DFT results

tetragonal Sc3MgCo2 [P4/mmm]; r2SCAN; energy above hull 0.0 meV/atom; cohesive energy 4.13 eV/atom; states at Fermi level 0.34 per eV per atom; unenhanced Sommerfeld coefficient 4.86 mJ/(mol K²); density 4.17 g/cm³
cubic MgCr4Se8 [F-43m]; r2SCAN; isochoric heat capacity (50 K) 96 J/(mol K); isochoric heat capacity (100 K) 207 J/(mol K); isochoric heat capacity (200 K) 283 J/(mol K); isochoric heat capacity (298 K) 304 J/(mol K); isochoric heat capacity (600 K) 320 J/(mol K); isochoric heat capacity (1000 K) 322 J/(mol K)
NaCl-type dysprosium monosulfide (DyS); r2SCAN; energy above hull 0.0 meV/atom; states at Fermi level 0.42 per eV per atom; unenhanced Sommerfeld coefficient 1.98 mJ/(mol K²); density 7.75 g/cm³
orthorhombic Mo5O12 [Pbcn]; a learned potential, harmonic, at constant volume, without any electrons' part, on a structure that the potential relaxed and DFT didn't; harmonic heat capacity at 298 K by a learned potential 314 J/(mol K)
monoclinic Ag4AuSe2 [Cc]; r2SCAN; energy above hull 101 meV/atom; cohesive energy 2.88 eV/atom; states at Fermi level 0.34 per eV per atom; unenhanced Sommerfeld coefficient 5.67 mJ/(mol K²); density 9.20 g/cm³; formation energy with spin-orbit coupling -0.026 eV/atom
hexagonal lanthana (La2O3) [P-3m1]; r2SCAN, harmonic, at constant volume; harmonic heat capacity at 298 K by r2SCAN 107.5 J/(mol K) [experimental value: heat capacity = 108.8 J/(mol K) (298.15 K, evaluated compilation)]
tetragonal Mg5In8Sn [I-4]; r2SCAN; energy above hull 101 meV/atom; cohesive energy 2.24 eV/atom; states at Fermi level 0.36 per eV per atom; unenhanced Sommerfeld coefficient 11.8 mJ/(mol K²); density 5.42 g/cm³; formation energy with spin-orbit coupling -0.030 eV/atom
monoclinic Sr7Os4O19 [C2/m]; r2SCAN; vibrational entropy (50 K) 66 J/(mol K); vibrational entropy (100 K) 216 J/(mol K); vibrational entropy (200 K) 495 J/(mol K); vibrational entropy (298 K) 717 J/(mol K); vibrational entropy (600 K) 1176 J/(mol K); vibrational entropy (1000 K) 1545 J/(mol K)
IrCo2Ni2Al5 [P4mm]; PBEsol+DMFT; electronic heat capacity coefficient γ 27.05 mJ/(mol K²)
tetragonal ZrCoNi2 [P4/mmm]; r2SCAN; energy above hull 103 meV/atom; cohesive energy 5.19 eV/atom; states at Fermi level 0.58 per eV per atom; unenhanced Sommerfeld coefficient 5.44 mJ/(mol K²); density 8.68 g/cm³
rhombohedral CaSc2Zn9 [R-3m]; r2SCAN; energy above hull 0.0 meV/atom; cohesive energy 2.29 eV/atom; states at Fermi level 0.51 per eV per atom; unenhanced Sommerfeld coefficient 14.5 mJ/(mol K²); density 5.94 g/cm³
tetragonal Sc3Ru2Ga [P4/mmm]; PBEsol+DMFT; electronic heat capacity coefficient γ 8.112 mJ/(mol K²)
CdBeAuInTe4 [I-4]; a learned potential, harmonic, at constant volume, on a structure that the potential relaxed and DFT didn't; harmonic heat capacity at 298 K by a learned potential 187.2 J/(mol K)
tetragonal Pt8Zn2As [P4/mmm]; r2SCAN; energy above hull 7 meV/atom; cohesive energy 5.01 eV/atom; states at Fermi level 0.76 per eV per atom; unenhanced Sommerfeld coefficient 19.6 mJ/(mol K²); density 17.36 g/cm³; formation energy with spin-orbit coupling -0.320 eV/atom
Fe2AlB2 [Cmmm]; PBEsol+DMFT; electronic heat capacity coefficient γ 26.605 mJ/(mol K²)
tetragonal Ti3Fe2Ru [P4/mmm]; r2SCAN; energy above hull 15 meV/atom; cohesive energy 5.36 eV/atom; states at Fermi level 0.37 per eV per atom; unenhanced Sommerfeld coefficient 5.28 mJ/(mol K²); density 7.33 g/cm³
tetragonal MoPt2 [I4/mmm], same cell size and shape as TaPt2; PBEsol+DMFT; electronic heat capacity coefficient γ 5.652 mJ/(mol K²)
orthorhombic AuGeS [Pmn21]; r2SCAN; isochoric heat capacity (50 K) 25.2 J/(mol K); isochoric heat capacity (100 K) 49.2 J/(mol K); isochoric heat capacity (200 K) 66.0 J/(mol K); isochoric heat capacity (298 K) 70.5 J/(mol K); isochoric heat capacity (600 K) 73.8 J/(mol K); isochoric heat capacity (1000 K) 74.4 J/(mol K)
monoclinic Sr2AmRuO6 [P21/c]; r2SCAN; energy above hull 8 meV/atom; cohesive energy 5.49 eV/atom; states at Fermi level 0.09 per eV per atom; unenhanced Sommerfeld coefficient 2.2 mJ/(mol K²); density 7.36 g/cm³; formation energy with spin-orbit coupling -2.607 eV/atom
calcium-ferrite-type CaGa2O4 [Pnma]; r2SCAN, harmonic; vibrational entropy at 298 K by r2SCAN 119.7 J/(mol K); highest phonon at Γ without the LO shift by r2SCAN 679 cm⁻¹; most imaginary phonon (negative, or 0 if there is none) by r2SCAN 0 cm⁻¹; lowest optical phonon at Γ (negative if imaginary) by r2SCAN 98 cm⁻¹; mean phonon frequency by r2SCAN 360 cm⁻¹; zero-point energy by r2SCAN 67.0 meV per atom
Fe2Pt [I41/amd]; r2SCAN; energy above hull 34 meV/atom; cohesive energy 5.22 eV/atom; states at Fermi level 0.64 per eV per atom; unenhanced Sommerfeld coefficient 4.53 mJ/(mol K²); density 12.69 g/cm³; formation energy with spin-orbit coupling -0.211 eV/atom
monoclinic SnS2O6F2 [P21/c]; r2SCAN+rVV10; vibrational entropy (50 K) 41 J/(mol K); vibrational entropy (100 K) 98 J/(mol K); vibrational entropy (200 K) 185 J/(mol K); vibrational entropy (298 K) 252 J/(mol K); vibrational entropy (600 K) 400 J/(mol K); vibrational entropy (1000 K) 527 J/(mol K)
cubic ZrTiCu2 [Fm-3m]; r2SCAN; energy above hull 57 meV/atom; cohesive energy 4.64 eV/atom; states at Fermi level 0.51 per eV per atom; unenhanced Sommerfeld coefficient 4.80 mJ/(mol K²); density 6.92 g/cm³
hexagonal LaTiSi3 [P63/mmc]; r2SCAN; energy above hull 25 meV/atom; cohesive energy 5.24 eV/atom; states at Fermi level 0.28 per eV per atom; unenhanced Sommerfeld coefficient 3.35 mJ/(mol K²); density 4.66 g/cm³
NaEuGa4 [P-6m2]; r2SCAN; energy above hull 12 meV/atom; cohesive energy 2.87 eV/atom; states at Fermi level 0.54 per eV per atom; unenhanced Sommerfeld coefficient 7.62 mJ/(mol K²); density 6.05 g/cm³
tetragonal Ca4MgZn [P4/mmm]; r2SCAN; energy above hull 17 meV/atom; cohesive energy 2.02 eV/atom; states at Fermi level 0.82 per eV per atom; unenhanced Sommerfeld coefficient 11.58 mJ/(mol K²); density 2.11 g/cm³
tetragonal Y2Pt3GaAl4 [P-4m2]; r2SCAN; energy above hull 47 meV/atom; cohesive energy 5.31 eV/atom; states at Fermi level 0.56 per eV per atom; unenhanced Sommerfeld coefficient 13.3 mJ/(mol K²); density 8.48 g/cm³; formation energy with spin-orbit coupling -1.055 eV/atom
Y6Si2Bi [Immm]; r2SCAN; energy above hull 77 meV/atom; cohesive energy 4.69 eV/atom; states at Fermi level 0.57 per eV per atom; unenhanced Sommerfeld coefficient 12.06 mJ/(mol K²); density 5.51 g/cm³; formation energy with spin-orbit coupling -0.646 eV/atom
amorphous Hf73Lu16Al11 oxynitride with 50% N; r2SCAN+rVV10 (remark: a learned potential made the glass); vibrational entropy at 300 K 2.50 k_B per atom; zero-point energy 68.1 meV/atom
tetragonal SrPt2GaSi [P4/nmm]; r2SCAN; energy above hull 0.0 meV/atom; cohesive energy 5.11 eV/atom; states at Fermi level 0.54 per eV per atom; unenhanced Sommerfeld coefficient 6.40 mJ/(mol K²); density 10.07 g/cm³; formation energy with spin-orbit coupling -0.954 eV/atom
tetragonal germanium phosphide (GeP); r2SCAN; entropy at 298.15 K 57.34 J/(mol K) [experimental value: GeP (C2/m): standard entropy = 63 J/(mol K) (298.15 K)]
melt-quenched amorphous S0.61Ge0.21Te0.18; r2SCAN+rVV10 (remark: a learned potential made the glass); vibrational entropy at 300 K 4.16 k_B per atom; zero-point energy 38.0 meV/atom